First-principles data

- rhombohedral Pb3MoO6 (R-3, no. 148): PET-OMat-S (machine-learned potential) (remark: without LO-TO splitting) highest phonon wavenumber at q = 0 (without LO–TO splitting) 678 1/cm
- cubic ZrIrAgAl (F-43m, no. 216): HSE (remark: without LO-TO splitting) highest phonon wavenumber at q = 0 (without LO–TO splitting) 242 1/cm
- cubic IrSn2 (Fm-3m, no. 225): r²SCAN (remark: without LO-TO splitting) highest phonon wavenumber at q = 0 (without LO–TO splitting) 144 1/cm
- trigonal Hg4SSeTe2 (P3m1, no. 156), cell parameters taken from Cd4SSeTe2: GGA-PBEsol (remark: without LO-TO splitting) highest phonon wavenumber at q = 0 (without LO–TO splitting) 248 1/cm
- quartz (SiO2) (P3_221, no. 154), shear strain of +2.25% between the [1-100] and [0001] directions: r²SCAN (remark: without LO-TO splitting) highest phonon wavenumber at q = 0 (without LO–TO splitting) 1169 1/cm; vs experiment: unstrained SiO2 (P3221): highest zone-centre phonon = 1157 cm⁻¹ (1.5 K, infrared reflectivity fit)
- hexagonal Ba3(BO3)P (P6_3/mmc, no. 194): r²SCAN (remark: without LO-TO splitting) highest phonon wavenumber at q = 0 (without LO–TO splitting) 1202 1/cm
- In3Al4Sb7 (R3m): HSE (remark: without LO-TO splitting) highest phonon wavenumber at q = 0 (without LO–TO splitting) 328 1/cm
- Hg5Sn3 (P4/mmm): GGA-PBEsol (remark: without LO-TO splitting) highest phonon wavenumber at q = 0 (without LO–TO splitting) 94 1/cm
- tetragonal RuCoNiAl3 (P4mm, no. 99): MACE-MPA-0 (machine-learned potential) (remark: without LO-TO splitting) highest phonon wavenumber at q = 0 (without LO–TO splitting) 341 1/cm
- Cs2AsCl5 (I4mm), on the lattice of Fr2AsCl5: GGA-PBEsol (remark: without LO-TO splitting) highest phonon wavenumber at q = 0 (without LO–TO splitting) 360 1/cm
- cubic Zr3Ga (Pm-3n, no. 223): GGA-PBEsol (remark: without LO-TO splitting) highest phonon wavenumber at q = 0 (without LO–TO splitting) 249 1/cm
- tetragonal Sr2Ag2CoO2S2 (I4/mmm, no. 139): GGA-PBEsol (remark: without LO-TO splitting) highest phonon wavenumber at q = 0 (without LO–TO splitting) 491 1/cm
- hexagonal Mg2CoAl3 (P6_3/mmc, no. 194): EAM (force field) (remark: without LO-TO splitting) highest phonon wavenumber at q = 0 (without LO–TO splitting) 373 1/cm
- Ba3FeSbO7 (I4mm): r²SCAN+U (remark: without LO-TO splitting) highest phonon wavenumber at q = 0 (without LO–TO splitting) 694 1/cm
- tetragonal In2Al2AsSb3 (P-4m2, no. 115): GGA-PBEsol (remark: without LO-TO splitting) highest phonon wavenumber at q = 0 (without LO–TO splitting) 326 1/cm